DFT results

| Formula | Symmetry | experimental value | Theory | Result |
|---|---|---|---|---|
| CoP3 | Im-3 | hole mass 0.135 m_e (polycrystal, 97.5% dense, 295 K, Seebeck and Hall data) | HSE06+SOC | electron density of states mass 0.73 m_e; effective density of conduction states at 300 K 1.6e+19 per cm³; hole mass 0.17 m_e; hole density of states mass 0.17 m_e; effective density of valence states at 300 K 1.7e+18 per cm³ |
| Na2YSbTe4 | P2/m | - | r²SCAN+rVV10 | electron density of states mass 0.32 m_e; effective density of conduction states at 300 K 4.4e+18 per cm³; distance to the next conduction band 0.70 eV; hole mass 0.36 m_e; hole density of states mass 0.46 m_e; effective density of valence states at 300 K 7.8e+18 per cm³ |
| orthorhombic AsSmTe | Pnma, no. 62 | - | r²SCAN+rVV10 | electron density of states mass 0.31 m_e; effective density of conduction states at 300 K 4.4e+18 per cm³; distance to the next conduction band 0.00 eV; hole mass 0.36 m_e; hole density of states mass 1.1 m_e; effective density of valence states at 300 K 3e+19 per cm³ |
| orthorhombic Ca2IO6Rb | Pnnm, no. 58 | - | r²SCAN | electron density of states mass 0.65 m_e; effective density of conduction states at 300 K 1.3e+19 per cm³; distance to the next conduction band 0.36 eV; hole mass 9.5 m_e; hole density of states mass 10 m_e; effective density of valence states at 300 K 8.1e+20 per cm³ |
| monoclinic C13H12O5 | P21, no. 4 | - | r²SCAN+rVV10 | electron density of states mass 2.9 m_e; effective density of conduction states at 300 K 1.2e+20 per cm³; distance to the next conduction band 0.71 eV; hole mass 15 m_e; hole density of states mass 9.0 m_e; effective density of valence states at 300 K 6.7e+20 per cm³ |
| rhombohedral AlCrO6V2 | R3, no. 146 | - | r²SCAN+U | electron density of states mass 2.6 m_e; effective density of conduction states at 300 K 1e+20 per cm³; distance to the next conduction band of its spin 0.24 eV; distance to the conduction bottom of the other spin 1.20 eV; hole mass 6.3 m_e; hole density of states mass 6.6 m_e |
| FrK4I5 | Immm | - | r²SCAN+rVV10 | electron density of states mass 0.34 m_e; effective density of conduction states at 300 K 5e+18 per cm³; distance to the next conduction band 0.74 eV; hole mass 2.0 m_e; hole density of states mass 5.0 m_e; effective density of valence states at 300 K 2.8e+20 per cm³ |
| orthorhombic Bi2Cs8Te | Immm, no. 71 | - | r²SCAN+rVV10 | electron density of states mass 0.25 m_e; effective density of conduction states at 300 K 3.1e+18 per cm³; distance to the next conduction band 0.77 eV; hole mass 1.5 m_e; hole density of states mass 2.1 m_e; effective density of valence states at 300 K 7.9e+19 per cm³ |
| Rb2PuO4 | I4/mmm | - | r²SCAN | electron density of states mass 9.8 m_e; effective density of conduction states at 300 K 7.7e+20 per cm³; distance to the next conduction band of its spin 0.00 eV; hole mass 12 m_e; hole density of states mass 13 m_e; effective density of valence states at 300 K 1.2e+21 per cm³ |
| monoclinic BaCrO8P2 | C2/m, no. 12 | - | r²SCAN+U | electron density of states mass 2.0 m_e; effective density of conduction states at 300 K 7.2e+19 per cm³; distance to the next conduction band of its spin 3.02 eV; distance to the conduction bottom of the other spin 2.32 eV; hole mass 3.5 m_e; hole density of states mass 4.4 m_e |
| orthorhombic BaHLi2P | Cmcm, no. 63 | - | r²SCAN | electron density of states mass 0.50 m_e; effective density of conduction states at 300 K 8.8e+18 per cm³; distance to the next conduction band 0.34 eV; hole mass 0.52 m_e; hole density of states mass 0.87 m_e; effective density of valence states at 300 K 2e+19 per cm³ |
| orthorhombic AsBa3N | Pnma, no. 62 | - | r²SCAN+rVV10 | electron density of states mass 0.83 m_e; effective density of conduction states at 300 K 1.9e+19 per cm³; distance to the next conduction band 0.23 eV; hole mass 0.81 m_e; hole density of states mass 1.3 m_e; effective density of valence states at 300 K 3.7e+19 per cm³ |
| monoclinic C17H15N2O2 | Cc, no. 9 | - | r²SCAN+rVV10 | electron density of states mass 8.0 m_e; effective density of conduction states at 300 K 5.6e+20 per cm³; distance to the next conduction band of its spin 0.00 eV; distance to the conduction bottom of the other spin 1.28 eV; hole mass 15 m_e; hole density of states mass 4.9 m_e |
| tetragonal CrGaIrO6 | P42nm, no. 102 | - | r²SCAN+U | electron density of states mass 7.8 m_e; effective density of conduction states at 300 K 5.4e+20 per cm³; hole mass 2.5 m_e; hole density of states mass 6.2 m_e; effective density of valence states at 300 K 3.8e+20 per cm³ |
| Ag3SbI2F6 | C2/m | - | r²SCAN | electron density of states mass 0.42 m_e; effective density of conduction states at 300 K 6.8e+18 per cm³; distance to the next conduction band 1.96 eV; hole mass 1.1 m_e; hole density of states mass 1.6 m_e; effective density of valence states at 300 K 5e+19 per cm³ |
| monoclinic DyP2Se6Tl | P21, no. 4 | - | r²SCAN+rVV10 | electron density of states mass 1.5 m_e; effective density of conduction states at 300 K 4.6e+19 per cm³; distance to the next conduction band 0.33 eV; hole mass 1.1 m_e; hole density of states mass 1.2 m_e; effective density of valence states at 300 K 3.2e+19 per cm³ |
| trigonal ClFr3H2 | P-3m1, no. 164 | - | r²SCAN+rVV10 | electron density of states mass 0.44 m_e; effective density of conduction states at 300 K 7.4e+18 per cm³; distance to the next conduction band 1.19 eV; hole mass 1.7 m_e; hole density of states mass 3.3 m_e; effective density of valence states at 300 K 1.5e+20 per cm³ |
| TlMnIO6 | P312 | - | r²SCAN | electron density of states mass 2.2 m_e; effective density of conduction states at 300 K 8.1e+19 per cm³; distance to the next conduction band of its spin 0.37 eV; hole mass 0.70 m_e; hole density of states mass 0.88 m_e; effective density of valence states at 300 K 2.1e+19 per cm³ |
| CaCu3O4 | Pm-3n | - | r²SCAN | electron density of states mass 2.6 m_e; effective density of conduction states at 300 K 1e+20 per cm³; distance to the next conduction band of its spin 0.00 eV; hole mass 2.4 m_e; hole density of states mass 4.7 m_e; effective density of valence states at 300 K 2.5e+20 per cm³ |
| CsNa2Cl3 | Immm | - | r²SCAN+rVV10 | electron density of states mass 0.44 m_e; effective density of conduction states at 300 K 7.4e+18 per cm³; distance to the next conduction band 1.35 eV; hole mass 2.4 m_e; hole density of states mass 2.3 m_e; effective density of valence states at 300 K 8.6e+19 per cm³ |
| hexagonal AsFr2Na | P63/mmc, no. 194 | - | r²SCAN+rVV10 | electron density of states mass 0.11 m_e; effective density of conduction states at 300 K 8.6e+17 per cm³; distance to the next conduction band 1.31 eV; hole mass 2.7 m_e; hole density of states mass 6.8 m_e; effective density of valence states at 300 K 4.5e+20 per cm³ |
| monoclinic CeLaNa2Se4 | P2/m, no. 10 | - | r²SCAN+rVV10 | electron density of states mass 7.2 m_e; effective density of conduction states at 300 K 4.8e+20 per cm³; distance to the next conduction band of its spin 0.00 eV; hole density of states mass 28 m_e; effective density of valence states at 300 K 3.6e+21 per cm³; distance to the next valence band of its spin 1.49 eV |
| triclinic AgF8Rb6 | P-1, no. 2 | - | r²SCAN | electron density of states mass 21 m_e; effective density of conduction states at 300 K 2.5e+21 per cm³; distance to the next conduction band of its spin 3.76 eV; distance to the conduction bottom of the other spin 3.71 eV; hole density of states mass 22 m_e; effective density of valence states at 300 K 2.6e+21 per cm³ |
| tetragonal AsRb2SbYb2 | P4mm, no. 99 | - | r²SCAN+rVV10 | electron density of states mass 0.82 m_e; effective density of conduction states at 300 K 1.9e+19 per cm³; distance to the next conduction band 0.15 eV; distance to the next valence band 0.00 eV |
| monoclinic CoLiNa3O6Te | C2, no. 5 | - | r²SCAN+U | electron density of states mass 0.33 m_e; effective density of conduction states at 300 K 4.7e+18 per cm³; distance to the next conduction band of its spin 0.95 eV; distance to the conduction bottom of the other spin 0.05 eV; hole mass 11 m_e; hole density of states mass 11 m_e |
| monoclinic AgBaBr3 | C2/m, no. 12 | - | r²SCAN+rVV10 | electron density of states mass 0.36 m_e; effective density of conduction states at 300 K 5.4e+18 per cm³; distance to the next conduction band 0.78 eV; hole mass 1.3 m_e; hole density of states mass 1.7 m_e; effective density of valence states at 300 K 5.4e+19 per cm³ |
| K3Tl2US6 | P-1 | - | r²SCAN+rVV10 | electron density of states mass 7.4 m_e; effective density of conduction states at 300 K 5e+20 per cm³; distance to the next conduction band of its spin 0.02 eV; hole mass 27 m_e; hole density of states mass 9.9 m_e; effective density of valence states at 300 K 7.8e+20 per cm³ |
| monoclinic C18H15BrO3 | P21, no. 4 | - | r²SCAN+rVV10 | electron density of states mass 8.8 m_e; effective density of conduction states at 300 K 6.5e+20 per cm³; distance to the next conduction band 0.00 eV; hole mass 5.2 m_e; hole density of states mass 4.5 m_e; effective density of valence states at 300 K 2.4e+20 per cm³ |
| tetragonal CaCu2F8Pb | I-4, no. 82 | - | r²SCAN | electron density of states mass 11 m_e; effective density of conduction states at 300 K 9.6e+20 per cm³; distance to the next conduction band of its spin 3.48 eV; distance to the conduction bottom of the other spin 0.04 eV; hole mass 4.0 m_e; hole density of states mass 7.4 m_e |
| monoclinic Ba2GaH7O7 | C2/c, no. 15 | - | r²SCAN | electron density of states mass 0.44 m_e; effective density of conduction states at 300 K 7.4e+18 per cm³; distance to the next conduction band 1.31 eV; hole mass 11 m_e; hole density of states mass 15 m_e; effective density of valence states at 300 K 1.5e+21 per cm³ |
| Li3Ba2USe6 | C2/m | - | r²SCAN+rVV10 | electron density of states mass 12 m_e; effective density of conduction states at 300 K 1.1e+21 per cm³; distance to the next conduction band of its spin 0.00 eV; hole density of states mass 23 m_e; effective density of valence states at 300 K 2.7e+21 per cm³; distance to the next valence band of its spin 0.04 eV |
| monoclinic AlIn3N4 | Cm, no. 8 | - | r²SCAN | electron density of states mass 0.11 m_e; effective density of conduction states at 300 K 9e+17 per cm³; distance to the next conduction band 3.01 eV; hole mass 0.94 m_e; hole density of states mass 1.4 m_e; effective density of valence states at 300 K 4e+19 per cm³ |